Calculated properties

NiPd$_{2}$Se$_{6}$ in C2/m
functional: r2SCAN+rVV10
n(Ni 3d) per atom summed over filled states: 8.6
mean energy of the filled nickel 3d states measured from the Fermi level: -2.96 eV
n(Pd 4d) per atom summed over filled states: 8.7
mean energy of the filled palladium 4d states measured from the Fermi level: -4.21 eV
n(Se 4p) per atom summed over filled states: 4.3
mean energy of the filled selenium 4p states measured from the Fermi level: -3.41 eV

Cs2RbPu3F12 in R-3m
functional: r2SCAN meta-GGA
effective hole mass parallel to the ab plane: 30 m0

beta-tin(II) sulfide, nitrogen at the sulfur position (NS)
functional: HSE06 hybrid DFT
remark: By its imaginary polar vibration the perfect crystal would distort at 0 K, and these numbers are for the undistorted form
(1-/0) thermodynamic transition level above the valence band edge: 0.00 eV
(1-/0) thermodynamic transition level below the conduction band edge: 0.56 eV

Fm-3m SrSe(100) on P-3m1 BaMg2Bi2(0001)
functional: r2SCAN+rVV10
work of interfacial separation: 0.710 J/m²
shortest interfacial contact distance: 2.70 Å
interface dipole (ID): -0.876 eV

ordered CuIn$_{0.5}$Al$_{0.5}$S$_{2}$ in I-4, cobalt at the copper position (CoCu), 2a (0, 0, 0)
functional: r2SCAN with HSE06 band edges
remark: further charges may be stable
E$_{ZPL}$ (hole capture, initial charge 0): 1.26 eV
reorganization energy for hole capture by the q = 0 defect: 0.20 eV
average phonon energy ⟨ħω⟩ for hole trapping at a defect of charge 0: 28 meV
Huang–Rhys factor (lower bound) for hole capture in the 0 charge state: 7.4
classical energy barrier for hole capture by multiphonon emission at charge 0: 1.36 eV
emission peak energy for radiative hole capture in charge state 0: 1.06 eV

Rb$_{2}$BaPu$_{2}$O$_{7}$ in I4/mmm
functional: r2SCAN meta-GGA
effective hole mass parallel to the ab plane: 3.0 m0

Ba$_{2}$Y(CO$_{3}$)$_{2}$F$_{3}$ in Pbcn
functional: r2SCAN meta-GGA
density-of-states mass of conduction electrons: 5.8 m0
N$_{c}$ at 300 K: 3.5e+20 cm⁻³
spacing of the two lowest CBs: 0.00 eV
effective hole mass: 23 m0
m*$_{DOS}$,h: 27 m0
VB effective density of states at 300 K: 3.5e+21 cm⁻³

La$_{4}$Sb$_{3}$ in I-43d
functional: r2SCAN+rVV10
atomic volume: 32.3 Å³ per atom
observed: volume 32.08 Å³/atom (diffraction)

RbMgAuSe$_{2}$ in Cmme, at 300 kelvin
functional: r2SCAN+rVV10
frequency ω at which the normalized cumulative κ$_{L}$ of 100 nm grains reaches 50%: 52 cm-1
frequency ω at which the normalized cumulative κ$_{L}$ of 100 nm grains reaches 90%: 286 cm-1

ScCoNi$_{2}$C in P4/mmm
functional: r2SCAN + SOC
Ni orbital moment for magnetization along the a axis: 0.008 Bohr magnetons
C orbital moment for magnetization along the a axis: 0.003 Bohr magnetons

Sn2SSe3 in P-3m1
functional: r2SCAN+rVV10
frequency of the lowest Γ-point optical mode (negative values denote imaginary frequencies): 62.77 cm-1

Mg$_{2}$Ni$_{2}$Al in Immm
functional: r2SCAN meta-GGA
remark: metallic, and in good metals electrons carry most of the heat
Pugh's ductility index (B/G): 2.14
v$_{l}$: 6.00 km/s
sound velocity v$_{T}$ (shear mode): 3.22 km/s
average sound velocity: 3.59 km/s
Θ$_{D}$: 433 K
minimum lattice thermal conductivity κ$_{min}$: 1.1 W/m-K

Fe$_{6}$Rh$_{3}$N in R-3m
functional: r2SCAN meta-GGA
Fe 3d partial density of states at the Fermi level per eV per Fe atom: 0.69
Rh 4d partial density of states at the Fermi level per eV per Rh atom: 0.53
N 2p partial density of states at the Fermi level per eV per N atom: 0.30

Fe$_{2}$CoRh in P4/mmm
functional: r2SCAN meta-GGA
ε″ (interband, 3 eV): 24
ε″ (interband, 5 eV): 6.5

SrWMnP$_{2}$ in I-4m2
functional: r2SCAN meta-GGA
magnetic moment per atom: 0.61 Bohr magnetons per atom

SmSbTe in P4/nmm
functional: r2SCAN+rVV10
ε″ (interband, 0.5 eV): 7.1
ε″ (interband, 0.75 eV): 10
ε″ (interband, 1 eV): 9.2
ε″ (interband, 1.25 eV): 15
ε″ (interband, 1.5 eV): 8.8
ε″ (interband, 2 eV): 5.9